Simulation summary

AuLa (Pnma, No. 62) / r²SCAN / formation energy from the elements: -0.9 eV/atom
RhGd2As2 (P6_3/mmc, No. 194) / r²SCAN / formation energy from the elements: -1.4 eV/atom
GaZnYO4 (R3m, No. 160) / r²SCAN / formation energy from the elements: -2.6 eV/atom
NaBeTiCl7 (C2/m) / r2SCAN+U / formation energy from the elements: -1.7 eV/atom
AlBaSi (P-6m2, No. 187) / GGA-PBE / formation energy from the elements: -0.4 eV/atom
WSnO4 (I4_1md, No. 109) / GGA-PBEsol / formation energy from the elements: -1.8 eV/atom [measured: WSnO4 (phase not stated): formation enthalpy -1163 kJ/mol (298 K)]
SnHgRb2Te4 (I-42m, No. 121) / r2SCAN+rVV10 / formation energy from the elements: -0.7 eV/atom
Zr3Pd2CuAl3 (P-62m) / r²SCAN / formation energy from the elements: -0.7 eV/atom
PtLaCa2 (Pnma, No. 62) / GGA-PBE / formation energy from the elements: -0.6 eV/atom
ZnTiN2 (P-4m2) / r²SCAN / formation energy from the elements: -1.0 eV/atom
KAs4O6Br (P6/mmm, No. 191) / rev-vdW-DF2 / formation energy from the elements: -1.4 eV/atom
Ni4Sc3Si4 (Immm, No. 71) / GGA-PBEsol / formation energy from the elements: -0.9 eV/atom
InPb2CsSe4 (Cmcm, No. 63) / r2SCAN+rVV10 / formation energy from the elements: -0.8 eV/atom
GaPt2Mn5 (I4/mmm, No. 139) / r²SCAN / formation energy from the elements: -0.5 eV/atom
Cs2Ag3Br7 (Pm) / r2SCAN+rVV10 / formation energy from the elements: -0.9 eV/atom
SnPd2Au (P-6m2, No. 187) / GGA-PBEsol (remark: doubtful: it relaxed to a cell whose proportions differ from the given one's by over 8%) / formation energy from the elements: -0.2 eV/atom
Zn3MgO4 (R3m, No. 160) / DFT-LDA (remark: doubtful: it includes the strain energy of another functional's geometry) / formation energy from the elements: -1.9 eV/atom
NiHfP (I4_1md, No. 109) / r²SCAN / formation energy from the elements: -1.1 eV/atom
layered perovskite Ti3Ag2La2O10 / r²SCAN / formation energy from the elements: -2.9 eV/atom
Al2CS (R3m, No. 160) / DFT-LDA / formation energy from the elements: -0.5 eV/atom
Mg2NF (I4_1/amd, No. 141) / r²SCAN / formation energy from the elements: -2.0 eV/atom
NaRb2 (P-3m1, No. 164) / MACE-MPA-0 (machine-learned potential) / formation energy from the elements: 0.0 eV/atom
TaRb3O8 (I-42m, No. 121) / GGA-PBEsol / formation energy from the elements: -1.5 eV/atom
LaCu3Ni2 (Cmmm) / DFT-LDA / formation energy from the elements: -0.2 eV/atom [measured: LaCu3Ni2 (P6/mmm): formation enthalpy -107.5 kJ/mol (298 K)]
SrBe3P3 (P42mc) / r²SCAN / formation energy from the elements: -0.6 eV/atom
RbAg3Se2 (C2/m) / r2SCAN+rVV10 / formation energy from the elements: -0.5 eV/atom
KMoF6 (P42/mcm) / r2SCAN+U / formation energy from the elements: -2.9 eV/atom [measured: KMoF6 (P-4c2): formation enthalpy -2075 kJ/mol (298 K, alkaline hypochlorite hydrolysis calorimetry)]
Al5Ti2Li (P4/mmm, No. 123) / GGA-PBE / formation energy from the elements: -0.4 eV/atom
AlPtYb (Pnma, No. 62) / r²SCAN / formation energy from the elements: -1.2 eV/atom
WCu4S5 (F-43m, No. 216) / r2SCANh / formation energy from the elements: -0.3 eV/atom
In2LiS3I (Cm, No. 8) / r2SCAN+rVV10 / formation energy from the elements: -0.9 eV/atom
1T-Sc2CCl2 (P-3m1) / r2SCAN+rVV10 / formation energy from the elements: -1.9 eV/atom